Computed values

When a (001) slab of tantalum niobium oxide TaNb₂O₆ (P4₂/mnm) (8.7 Å thick layer) is calculated with PBEsol+DMFT, the electronic heat capacity coefficient γ is 12.654 mJ/(mol K²).
We ran harmonic phonons in HSE06 (as a correction to r²SCAN's) on ZrSnO4 (Cmmm) and found that its vibrational entropy at 298 K by HSE06 is 106.8 J/(mol K), its harmonic heat capacity at 298 K by HSE06 is 112.8 J/(mol K), its ratio of the lowest phonon gap's upper edge to its lower (1 if there is no gap) by HSE06 is 1, its highest phonon at Γ without the LO shift by HSE06 is 775 cm⁻¹, its most imaginary phonon (negative, or 0 if there is none) by HSE06 is 0 cm⁻¹ and its lowest optical phonon at Γ (negative if imaginary) by HSE06 is 134 cm⁻¹.
When Y₄AsS₃ (Pm3̄m) is calculated with r2SCAN meta-GGA, the energy above hull is 0.0 meV/atom, the cohesive energy is 5.70 eV/atom, the states at Fermi level is 0.39 per eV per atom, the unenhanced Sommerfeld coefficient is 7.36 mJ/(mol K²) and the density is 4.96 g/cm³.
When amorphous Hf38Zr29La21Mg12 oxynitride with 40% N is calculated with r²SCAN+rVV10 (remark: a learned potential made the glass), the vibrational entropy at 300 K is 2.55 k_B per atom and the zero-point energy is 64.2 meV/atom.
When the magnesium zirconium carbide MgZr₃C (Cmcm) is calculated with r2SCAN meta-GGA, the energy above hull is 62 meV/atom, the cohesive energy is 5.67 eV/atom, the states at Fermi level is 0.74 per eV per atom, the unenhanced Sommerfeld coefficient is 8.80 mJ/(mol K²) and the density is 5.30 g/cm³.
We ran r2SCAN meta-GGA on PdAg2Zn5 (I4/mmm) and found that its energy above hull is 28 meV/atom, its cohesive energy is 2.33 eV/atom, its states at Fermi level is 0.26 per eV per atom, its unenhanced Sommerfeld coefficient is 4.96 mJ/(mol K²) and its density is 9.15 g/cm³.
Measurements on HfO2 (P21/c) at ambient pressure find a heat capacity of 60.3 J/(mol K) (298.15 K, evaluated compilation). Measurements on HfO2 (monoclinic, P21/c) at ambient pressure find a standard entropy of 14.18 cal/(mol K) (298 K). Measurements on HfO2 (monoclinic, baddeleyite type, P21/c) at ambient pressure find a linear thermal expansion coefficient of 5.85 10⁻⁶/K. We ran PET-OMAD-S (machine-learned potential) on m-hafnia (HfO2) (at p = 4 GPa) and found that its lowest optical phonon at the zone centre (negative if imaginary) is 133.0 cm⁻¹, its mean linear thermal expansion coefficient at 300 K is 6.328 10⁻⁶/K, its mean Grüneisen parameter at 300 K is 1.152, its heat capacity at constant pressure at 300 K is 56.64 J/(mol K) and its entropy at 298.15 K is 54.39 J/(mol K).
We ran PBEsol+DMFT on VW3S2Se6 (P-6m2) and found that its electronic heat capacity coefficient γ is 14.59 mJ/(mol K²).
We ran PBEsol+DMFT on VMoS₂Se₂ (R3m) (-1.6% (0001) biaxial strain) and found that its electronic heat capacity coefficient γ is 12.906 mJ/(mol K²).
We ran PBEsol+DMFT on the nickel platinum telluride NiPtTe₁₀ (C2/m) (+2% (001) biaxial strain) and found that its electronic heat capacity coefficient γ is 15.28 mJ/(mol K²).
When Zr₅₁Y₄₉ glass is calculated with r2SCAN meta-GGA (remark: a learned potential made the glass; some cells are partly ordered), the states at Fermi level is 1.2 per eV per atom and the bare Sommerfeld coefficient is 3.4 ×10⁻⁴ k_B/K per atom.
We ran r2SCAN meta-GGA on intermetallic InSn₄Bi (C2/m) and found that its energy above hull is 204 meV/atom, its cohesive energy is 2.78 eV/atom, its states at Fermi level is 0.49 per eV per atom, its unenhanced Sommerfeld coefficient is 6.90 mJ/(mol K²), its density is 7.67 g/cm³ and its formation energy with spin-orbit coupling is 0.170 eV/atom.
When Nb3Ru2Au (P4/mmm) is calculated with r2SCAN meta-GGA, the energy above hull is 63 meV/atom, the cohesive energy is 6.09 eV/atom, the states at Fermi level is 0.77 per eV per atom, the unenhanced Sommerfeld coefficient is 10.86 mJ/(mol K²), the density is 11.37 g/cm³ and the formation energy with spin-orbit coupling is -0.217 eV/atom.
When the barium gold zinc germanide Ba₂AuZnGe₂ (P6̄m2) is calculated with r2SCAN meta-GGA, the energy above hull is 13 meV/atom, the cohesive energy is 3.45 eV/atom, the states at Fermi level is 0.53 per eV per atom, the unenhanced Sommerfeld coefficient is 7.56 mJ/(mol K²), the density is 6.73 g/cm³ and the formation energy with spin-orbit coupling is -0.671 eV/atom.
We ran r2SCAN meta-GGA on La₂CrPdAs₂O₂ (P4̄m2) and found that its energy above hull is 0.0 meV/atom, its cohesive energy is 5.44 eV/atom, its states at Fermi level is 0.38 per eV per atom, its unenhanced Sommerfeld coefficient is 7.12 mJ/(mol K²) and its density is 6.85 g/cm³.
We ran PBEsol+DMFT on LuRu2Ga2B (P4/mmm) and found that its electronic heat capacity coefficient γ is 4.068 mJ/(mol K²).
When Sc₄CTe₂Se (P2/m) is calculated with r2SCAN meta-GGA, the energy above hull is 53 meV/atom, the cohesive energy is 5.16 eV/atom, the states at Fermi level is 0.39 per eV per atom, the unenhanced Sommerfeld coefficient is 7.36 mJ/(mol K²), the density is 5.27 g/cm³ and the formation energy with spin-orbit coupling is -1.306 eV/atom.
When CuSn with bismuth occupying 2 out of 10 tin sites is calculated with r2SCAN meta-GGA, the volume change on forming from the elements is -6.04 %, the heat of formation is -0.00375 eV/atom and the energy above competing phases is 0.037 eV/atom.
We ran r2SCAN meta-GGA on YCu5Ga2 (Immm) and found that its energy above hull is 94 meV/atom, its cohesive energy is 3.88 eV/atom, its states at Fermi level is 0.38 per eV per atom, its unenhanced Sommerfeld coefficient is 7.28 mJ/(mol K²) and its density is 7.49 g/cm³.
When the lanthanum gold germanide LaAu₂Ge (P6₃/mmc) is calculated with r2SCAN meta-GGA, the energy above hull is 126 meV/atom, the cohesive energy is 4.32 eV/atom, the states at Fermi level is 0.53 per eV per atom, the unenhanced Sommerfeld coefficient is 5.00 mJ/(mol K²), the density is 11.11 g/cm³ and the formation energy with spin-orbit coupling is -0.662 eV/atom.
We ran PBEsol+DMFT on a (101̄0) slab of intermetallic HfNiAuAl (P3̄m1) (3.7 Å thick layer) and found that its electronic heat capacity coefficient γ is 6.484 mJ/(mol K²).
When the strontium palladium gold silicide Sr₂Pd₃AuSi₄ (P4̄m2) is calculated with r2SCAN meta-GGA, the energy above hull is 14 meV/atom, the cohesive energy is 4.50 eV/atom, the states at Fermi level is 0.50 per eV per atom, the unenhanced Sommerfeld coefficient is 11.8 mJ/(mol K²), the density is 7.10 g/cm³ and the formation energy with spin-orbit coupling is -0.706 eV/atom.
Experimentally, La2Ni2In (P4/mbm) has a Sommerfeld coefficient of 13 mJ/(mol K²) (from 1 to 4 K, from the heat capacity, on single crystals). Experimentally, La2Ni2In (tetragonal Mo2FeB2 type, P4/mbm) has a band gap of 0 eV (metallic, no gap). When intermetallic La₂Ni₂In (Pbam) is calculated with PBEsol+DMFT at 600 K with a fixed double counting, paramagnetic, the paramagnet's gap by DMFT is 0.0 eV, the mass enhancement by DMFT is 1.15, the electronic heat capacity coefficient γ by DMFT, per formula unit is 8.7 mJ/(mol K²), the largest instantaneous local moment along one axis by DMFT is 1.00 μB and the paramagnet's largest lasting local moment along one axis by DMFT is 0.07 μB.
When CaRh2O4 (Pnma) is calculated with r²SCAN, harmonic, at constant volume, the harmonic heat capacity at 298 K by r2SCAN is 130.9 J/(mol K).